Simulation summary

Tl4TiO4 in P-1 by r2SCAN+rVV10 -> calculated minimum vertical gap between the valence and conduction bands 2.05 eV
HgGa2SiAs4 in I-42m by HSE06 -> calculated minimum vertical gap between the valence and conduction bands 0.88 eV, calculated E_gap with SO coupling 0.78 eV, density 5.91 g/cm3, energy relative to competing phases 15 meV/atom
NaAgGa2Te4 in I-42m by HSE06 -> calculated minimum vertical gap between the valence and conduction bands 0.95 eV
tetradymite-type Sb2Te2Se by B3LYP (remark: it relaxed far from the starting structure) -> calculated minimum vertical gap between the valence and conduction bands 1.63 eV; vs measured: band gap 0.34 eV (296 K, optical transmission)
MoB2O6 in Cm by HSE06 -> calculated minimum vertical gap between the valence and conduction bands 3.86 eV
NaCd2MnBr8 in P2/m by HSE06 -> calculated minimum vertical gap between the valence and conduction bands 1.36 eV
Ca4GaSb in Pnma by r2SCAN -> calculated minimum vertical gap between the valence and conduction bands 0.15 eV, calculated E_gap with SO coupling 0.14 eV
C10H14NO5P in P21 by HSE06 -> calculated minimum vertical gap between the valence and conduction bands 5.05 eV, calculated E_gap with SO coupling 4.63 eV
NaAlH4 in Cmcm by HSE06 -> calculated minimum vertical gap between the valence and conduction bands 6.19 eV, calculated E_gap with SO coupling 6.03 eV
Ba5PtSe4 in I4/mmm by HSE06 -> calculated minimum vertical gap between the valence and conduction bands 1.88 eV, calculated E_gap with SO coupling 1.75 eV, calculated E_g^dir (with SOC) 1.75 eV
calcium scandate (CaSc2O4) in Pmmn by HSE06 -> calculated minimum vertical gap between the valence and conduction bands 5.34 eV
Y5O4(SeO3)2Br3 in C2/m by r2SCAN -> calculated minimum vertical gap between the valence and conduction bands 4.15 eV
Gd3NiAlS7 in P6_3 by HSE06 -> calculated minimum vertical gap between the valence and conduction bands 2.98 eV
lanthanum dititanate (La2Ti2O7) in P2_1 by r2SCAN -> calculated minimum vertical gap between the valence and conduction bands 3.33 eV; vs measured: optical gap 4.0 eV
HgIn2Te4 in I-42m, r2SCAN+rVV10 optimized structure by DD-RSH-CAM with spin-orbit coupling -> calculated minimum vertical gap between the valence and conduction bands 1.07 eV; vs measured: band gap 0.9 eV (defect stannite, single crystal, 300 K, direct, E perpendicular to c, electroreflectance)
Rb3Ge2Br7 in P2_1/c by HSE06 -> calculated minimum vertical gap between the valence and conduction bands 3.69 eV, calculated E_gap with SO coupling 3.58 eV